Calculated properties

- beta-Ga2O3 [C2/m], C on O's site next to Hf on Ga's site: HSE06 (remark: the host may rearrange around C_O–Hf_Ga(+2)) binding energy Eb (energy cost of separating the pair) for C_O⁺¹ + Hf_Ga⁺¹ ⇌ (C_O–Hf_Ga)⁺² -0.46 eV
- K2Li2SrF7 [C2/m, #12]: r2SCAN Js 0.074 T
- GaSe [P-6m2, #187], holes in the valence band: HSE06 + spin-orbit coupling thermoelectric power at room temperature and a carrier density of 1e+18 cm⁻³ 429 μV/K, thermoelectric power at room temperature and a carrier density of 1e+19 cm⁻³ 237 μV/K, thermoelectric power at room temperature and a carrier density of 1e+20 cm⁻³ 84 μV/K, thermoelectric power at room temperature and a carrier density of 1e+21 cm⁻³ 6 μV/K
- TlTaWO6 [Ima2, #46]: r2SCAN electron DOS effective mass 3.0 m₀, effective density of states in the conduction band at room temperature 1.3e+20 cm^-3, energy separation to the next conduction band 0.07 eV, hole effective mass mp* 5.8 m₀, valence band DOS mass 16 m₀, Nv at room temperature 1.5e+21 cm^-3
- KRuV2O8 [C2/m, #12]: r2SCAN energy above the convex hull 16 meV atom⁻¹, atomization energy per atom 5.35 eV per atom, crystallographic density Dx 3.29 g/cm3
- (100)-oriented Tl5Hg2Te5 surface [C2/m, #12]: r2SCAN+rVV10 surface energy γ 0.31 J/m²
- CaMn3O6 [R3, #146]: rMGGAC largest single-site spin moment (m_max) 4.441 μ_B
- V4CrGa [C2/m, #12]: r2SCAN V–V nearest-neighbor distance 2.52 Å, shortest V–Cr bond length 2.55 Å, shortest Cr–Ga bond length 2.60 Å
- Fr3Na2AgSbP [R3m, #160]: PBEsol calculated min. direct gap 0.979 eV
- Y4BeI5 [C2/m]: r2SCAN+rVV10 σ_abs/V for a small spherical nanoparticle in water at λ = 400–700 nm 12 μm²/μm³, σ_abs/V for a small spherical nanoparticle in water at λ = 700–1350 nm 9.7 μm²/μm³
- (130)-oriented Hf2ZrSnN surface [Cmcm, #63]: r2SCAN surface energy γ 1.46 J/m²
- IrRuZnGa [F-43m, #216], +2% equibiaxial strain in (110): OFR2 mean density of states in a window of roughly ±0.2 eV centred on EF 0.960 states/eV per atom, mean magnitude of the group velocity on the Fermi surface 4.223 10⁵ m/s
- Ba4MgGe2N6 [Fddd, #70]: r2SCAN effective mass of holes in the b direction 1.5 m₀, hole effective mass along the a axis 3.8 m₀, hole mass parallel to the c-axis 7.8 m₀
- Cs2KIn3F12 [R-3m, #166]: r2SCAN energy above the convex hull 18 meV atom⁻¹, atomization energy per atom 4.04 eV per atom, crystallographic density Dx 4.20 g/cm3
- ordered MoAs1.5P0.5 [Cm, #8]: r2SCAN worst-axis ρ0λ 51.7 ×10⁻¹⁶ Ω m²
- BaLaON [R3m, #160]: r2SCAN hydrostatic pressure coefficient of the energy gap -49.8 meV/GPa, calculated volume deformation potential of the band gap aV 4.66 eV, calculated change in the smallest direct energy gap per unit volumetric strain 4.66 eV, K 93.6 GPa
- Pt2ZnAl [I4/mmm]: r2SCAN σ_abs/V for a small spherical nanoparticle in water at λ = 400–700 nm 19 μm²/μm³, σ_abs/V for a small spherical nanoparticle in water at λ = 700–1350 nm 6.2 μm²/μm³
- SrAs [P-62m, #189], point defect S_As, 4h site at (1/3, 2/3, 0.21), under growth conditions most favorable to the defect: r2SCAN+rVV10 with HSE06 band edges (remark: further charges may be stable) defect formation enthalpy with the Fermi energy at midgap 0.87 eV
- HfTiO4 [P2/c]: r2SCAN bulk modulus B 199 GPa [measured: HfTiO4 (columbite-type (alpha-PbO2), disordered cations, Pbcn): bulk modulus 147 GPa (ceramic, 300 K, high-pressure x-ray diffraction)]
- Be2Ge2As3P [C2]: r2SCAN Pugh's ratio B/G 1.31, longitudinal wave velocity 5.98 km/s, transverse wave speed cT 3.68 km/s, mean sound velocity vm 4.06 km/s, Debye temperature θD 451 K, glass limit of κ_lat 1.0 W/m-K
- Ra2PoSe2 [I4/mmm]: r2SCAN+rVV10 Ra-site Vzz 16.1 ×10²¹ V/m², EFG asymmetry (Ra) 0.00, Po-site Vzz 225 ×10²¹ V/m², EFG asymmetry (Po) 0.00, Se-site Vzz 22.4 ×10²¹ V/m², EFG asymmetry (Se) 0.00
- KNaAgF6 [C2]: r2SCAN shifted to the HSE06 gap long-wavelength limit of the optical refractive index n∞ 1.63, high-frequency dielectric constant 2.66, refractive index n (λ = 589 nm) 1.72, long-wavelength birefringence 0.067, birefringence at 589 nm 0.122, photon energy hν at the 1 per micron onset of direct absorption 2.25 eV
- HfMnCo2 [Fm-3m, #225]: r2SCAN shortest Hf–Co bond length 2.62 Å, shortest Mn–Co bond length 2.62 Å
- Pd5AlP [P4/mmm, #123]: r2SCAN Pd 4d projected DOS at the Fermi level (states/eV per Pd atom) 0.093, Al 3p projected DOS at the Fermi level (states/eV per Al atom) 0.13, P 3p projected DOS at the Fermi level (states/eV per P atom) 0.18